Calculated properties

Task: estimate the r2SCAN+rVV10 result for ordered BaSe<sub>0.8</sub>S<sub>0.2</sub> (Immm, No. 71).
Answer: S<sub>vib</sub>(50 K) 14.2 J/(mol K), S<sub>vib</sub>(100 K) 37.8 J/(mol K), S<sub>vib</sub>(200 K) 68.8 J/(mol K), S<sub>vib</sub>(298 K) 88.0 J/(mol K), S<sub>vib</sub>(600 K) 122.4 J/(mol K) and S<sub>vib</sub>(1000 K) 147.8 J/(mol K)

Task: estimate the r2SCAN+rVV10 result for Ga2AlSb3 (I-4m2).
Answer: S<sub>vib</sub>(50 K) 34.2 J/(mol K), S<sub>vib</sub>(100 K) 84.6 J/(mol K), S<sub>vib</sub>(200 K) 164.4 J/(mol K), S<sub>vib</sub>(298 K) 218.4 J/(mol K), S<sub>vib</sub>(600 K) 319.2 J/(mol K) and S<sub>vib</sub>(1000 K) 394.8 J/(mol K)

Q: What does DFT (r2SCAN) give for YHf<sub>2</sub>F<sub>11</sub> (Ibam, No. 72)?
A: The S<sub>vib</sub>(50 K) is 29 J/(mol K), the S<sub>vib</sub>(100 K) is 98 J/(mol K), the S<sub>vib</sub>(200 K) is 235 J/(mol K), the S<sub>vib</sub>(298 K) is 344 J/(mol K), the S<sub>vib</sub>(600 K) is 566 J/(mol K) and the S<sub>vib</sub>(1000 K) is 739 J/(mol K).

Q: What does DFT (r2SCAN) give for SrGa<sub>2</sub>Si<sub>2</sub>O<sub>8</sub> (C2/c, No. 15)?
A: The S<sub>vib</sub>(50 K) is 23 J/(mol K), the S<sub>vib</sub>(100 K) is 72 J/(mol K), the S<sub>vib</sub>(200 K) is 168 J/(mol K), the S<sub>vib</sub>(298 K) is 247 J/(mol K), the S<sub>vib</sub>(600 K) is 426 J/(mol K) and the S<sub>vib</sub>(1000 K) is 578 J/(mol K).

Q: What does r2SCAN+rVV10 give for Na<sub>8</sub>SnSb<sub>4</sub> (Fd-3m, No. 227)?
A: The S<sub>vib</sub>(50 K) is 82 J/(mol K), the S<sub>vib</sub>(100 K) is 221 J/(mol K), the S<sub>vib</sub>(200 K) is 416 J/(mol K), the S<sub>vib</sub>(298 K) is 540 J/(mol K), the S<sub>vib</sub>(600 K) is 763 J/(mol K) and the S<sub>vib</sub>(1000 K) is 927 J/(mol K).

Q: What does DFT (r2SCAN) give for Y4Zr3O12 (P1)?
A: The S<sub>vib</sub>(50 K) is 17 J/(mol K), the S<sub>vib</sub>(100 K) is 78 J/(mol K), the S<sub>vib</sub>(200 K) is 230 J/(mol K), the S<sub>vib</sub>(298 K) is 363 J/(mol K), the S<sub>vib</sub>(600 K) is 652 J/(mol K) and the S<sub>vib</sub>(1000 K) is 884 J/(mol K).

Q: What does r2SCAN+rVV10 give for half-Heusler LiMgBi (F-43m, No. 216)?
A: The S<sub>vib</sub>(50 K) is 15.3 J/(mol K), the S<sub>vib</sub>(100 K) is 37.8 J/(mol K), the S<sub>vib</sub>(200 K) is 75.9 J/(mol K), the S<sub>vib</sub>(298 K) is 102.6 J/(mol K), the S<sub>vib</sub>(600 K) is 153.0 J/(mol K) and the S<sub>vib</sub>(1000 K) is 190.8 J/(mol K).

Q: What does r2SCAN+rVV10 give for Sr2CuCl6 (P21/c)?
A: The S<sub>vib</sub>(50 K) is 41.4 J/(mol K), the S<sub>vib</sub>(100 K) is 120.6 J/(mol K), the S<sub>vib</sub>(200 K) is 244.8 J/(mol K), the S<sub>vib</sub>(298 K) is 328.5 J/(mol K), the S<sub>vib</sub>(600 K) is 480.6 J/(mol K) and the S<sub>vib</sub>(1000 K) is 594.0 J/(mol K).

Q: What does r2SCAN+rVV10 give for Nb4SiTe4 (Pbam)?
A: The S<sub>vib</sub>(50 K) is 34.2 J/(mol K), the S<sub>vib</sub>(100 K) is 104.4 J/(mol K), the S<sub>vib</sub>(200 K) is 219.6 J/(mol K), the S<sub>vib</sub>(298 K) is 299.7 J/(mol K), the S<sub>vib</sub>(600 K) is 450.0 J/(mol K) and the S<sub>vib</sub>(1000 K) is 562.5 J/(mol K).

Task: estimate the DFT (r2SCAN) result for V<sub>3</sub>CP (Cmcm, No. 63).
Answer: S<sub>vib</sub>(50 K) 2.5 J/(mol K), S<sub>vib</sub>(100 K) 17.5 J/(mol K), S<sub>vib</sub>(200 K) 58.0 J/(mol K), S<sub>vib</sub>(298 K) 93.5 J/(mol K), S<sub>vib</sub>(600 K) 169.5 J/(mol K) and S<sub>vib</sub>(1000 K) 231.0 J/(mol K)

Q: What does DFT (r2SCAN) give for Cu<sub>2</sub>O<sub>3</sub> (copper(III) oxide) (Fdd2, No. 43)?
A: The S<sub>vib</sub>(50 K) is 4.0 J/(mol K), the S<sub>vib</sub>(100 K) is 18.5 J/(mol K), the S<sub>vib</sub>(200 K) is 53.0 J/(mol K), the S<sub>vib</sub>(298 K) is 85.0 J/(mol K), the S<sub>vib</sub>(600 K) is 158.5 J/(mol K) and the S<sub>vib</sub>(1000 K) is 218.5 J/(mol K).

Q: What does DFT (r2SCAN) give for Ba<sub>2</sub>P<sub>2</sub>TeO<sub>9</sub> (P-1, No. 2)?
A: The S<sub>vib</sub>(50 K) is 32 J/(mol K), the S<sub>vib</sub>(100 K) is 97 J/(mol K), the S<sub>vib</sub>(200 K) is 210 J/(mol K), the S<sub>vib</sub>(298 K) is 300 J/(mol K), the S<sub>vib</sub>(600 K) is 496 J/(mol K) and the S<sub>vib</sub>(1000 K) is 661 J/(mol K).

Task: estimate the DFT (r2SCAN) result for Na<sub>4</sub>(AsO<sub>4</sub>)(OH) (Pnma, No. 62).
Answer: S<sub>vib</sub>(50 K) 19 J/(mol K), S<sub>vib</sub>(100 K) 69 J/(mol K), S<sub>vib</sub>(200 K) 169 J/(mol K), S<sub>vib</sub>(298 K) 248 J/(mol K), S<sub>vib</sub>(600 K) 409 J/(mol K) and S<sub>vib</sub>(1000 K) 540 J/(mol K)

Task: estimate the DFT (r2SCAN) result for corundum-type indium(III) sulfide (In2S3).
Answer: S<sub>vib</sub>(50 K) 18.5 J/(mol K), S<sub>vib</sub>(100 K) 54.0 J/(mol K), S<sub>vib</sub>(200 K) 116.5 J/(mol K), S<sub>vib</sub>(298 K) 160.5 J/(mol K), S<sub>vib</sub>(600 K) 244.0 J/(mol K) and S<sub>vib</sub>(1000 K) 306.5 J/(mol K)
In experiments on In2S3 (I41/amd), the standard entropy is 39.1 cal/(mol K) (298 K).

Task: estimate the DFT (r2SCAN) result for SrAu<sub>2</sub>S<sub>4</sub> (I4<sub>1</sub>/a, No. 88).
Answer: S<sub>vib</sub>(50 K) 30.1 J/(mol K), S<sub>vib</sub>(100 K) 80.5 J/(mol K), S<sub>vib</sub>(200 K) 165.2 J/(mol K), S<sub>vib</sub>(298 K) 225.4 J/(mol K), S<sub>vib</sub>(600 K) 341.6 J/(mol K) and S<sub>vib</sub>(1000 K) 429.1 J/(mol K)

Q: What does DFT (r2SCAN) give for Mg<sub>4</sub>P<sub>6</sub>N<sub>12</sub>S (I-43m, No. 217)?
A: The S<sub>vib</sub>(50 K) is 7 J/(mol K), the S<sub>vib</sub>(100 K) is 41 J/(mol K), the S<sub>vib</sub>(200 K) is 154 J/(mol K), the S<sub>vib</sub>(298 K) is 267 J/(mol K), the S<sub>vib</sub>(600 K) is 554 J/(mol K) and the S<sub>vib</sub>(1000 K) is 814 J/(mol K).

Task: estimate the DFT (r2SCAN) result for CaMg2(PO4)2 (P-3).
Answer: S<sub>vib</sub>(50 K) 16 J/(mol K), S<sub>vib</sub>(100 K) 56 J/(mol K), S<sub>vib</sub>(200 K) 143 J/(mol K), S<sub>vib</sub>(298 K) 218 J/(mol K), S<sub>vib</sub>(600 K) 393 J/(mol K) and S<sub>vib</sub>(1000 K) 543 J/(mol K)

Task: estimate the DFT (r2SCAN) result for Ba₂NbWN₅ (Cmc2₁, #36).
Answer: S<sub>vib</sub>(50 K) 25.2 J/(mol K), S<sub>vib</sub>(100 K) 72.0 J/(mol K), S<sub>vib</sub>(200 K) 153.0 J/(mol K), S<sub>vib</sub>(298 K) 216.9 J/(mol K), S<sub>vib</sub>(600 K) 351.9 J/(mol K) and S<sub>vib</sub>(1000 K) 460.8 J/(mol K)

Task: estimate the DFT (r2SCAN) result for PdAsS (P213).
Answer: S<sub>vib</sub>(50 K) 6.9 J/(mol K), S<sub>vib</sub>(100 K) 27.0 J/(mol K), S<sub>vib</sub>(200 K) 64.2 J/(mol K), S<sub>vib</sub>(298 K) 90.6 J/(mol K), S<sub>vib</sub>(600 K) 140.7 J/(mol K) and S<sub>vib</sub>(1000 K) 178.5 J/(mol K)

Q: What does DFT (r2SCAN) give for ordered Mg<sub>0.5</sub>Zn<sub>0.5</sub>F<sub>2</sub> (Pnc2, No. 30)?
A: The S<sub>vib</sub>(50 K) is 3.0 J/(mol K), the S<sub>vib</sub>(100 K) is 14.1 J/(mol K), the S<sub>vib</sub>(200 K) is 41.4 J/(mol K), the S<sub>vib</sub>(298 K) is 64.5 J/(mol K), the S<sub>vib</sub>(600 K) is 111.9 J/(mol K) and the S<sub>vib</sub>(1000 K) is 148.8 J/(mol K).

Task: estimate the DFT (r2SCAN) result for Ca2PtO4 (Pbam).
Answer: S<sub>vib</sub>(50 K) 6.3 J/(mol K), S<sub>vib</sub>(100 K) 28.0 J/(mol K), S<sub>vib</sub>(200 K) 81.2 J/(mol K), S<sub>vib</sub>(298 K) 130.2 J/(mol K), S<sub>vib</sub>(600 K) 235.9 J/(mol K) and S<sub>vib</sub>(1000 K) 321.3 J/(mol K)

Q: What does r2SCAN+rVV10 give for Ba<sub>2</sub>Mn<sub>2</sub>Bi<sub>2</sub>O (P6<sub>3</sub>/mmc, No. 194)?
A: The S<sub>vib</sub>(50 K) is 49.7 J/(mol K), the S<sub>vib</sub>(100 K) is 121.8 J/(mol K), the S<sub>vib</sub>(200 K) is 221.2 J/(mol K), the S<sub>vib</sub>(298 K) is 285.6 J/(mol K), the S<sub>vib</sub>(600 K) is 403.9 J/(mol K) and the S<sub>vib</sub>(1000 K) is 492.1 J/(mol K).

Q: What does r2SCAN+U give for Ca<sub>2</sub>BiCrO<sub>6</sub> (P2<sub>1</sub>/m, No. 11)?
A: The S<sub>vib</sub>(50 K) is 10 J/(mol K), the S<sub>vib</sub>(100 K) is 46 J/(mol K), the S<sub>vib</sub>(200 K) is 130 J/(mol K), the S<sub>vib</sub>(298 K) is 203 J/(mol K), the S<sub>vib</sub>(600 K) is 357 J/(mol K) and the S<sub>vib</sub>(1000 K) is 479 J/(mol K).

Task: estimate the DFT (r2SCAN) result for β-Sr2SiO4 (P21/c).
Answer: S<sub>vib</sub>(50 K) 11.9 J/(mol K), S<sub>vib</sub>(100 K) 44.1 J/(mol K), S<sub>vib</sub>(200 K) 105.0 J/(mol K), S<sub>vib</sub>(298 K) 152.6 J/(mol K), S<sub>vib</sub>(600 K) 255.5 J/(mol K) and S<sub>vib</sub>(1000 K) 338.8 J/(mol K)
In the lab, it shows a standard entropy of 153.1 J/(mol K) (298.15 K, evaluated compilation).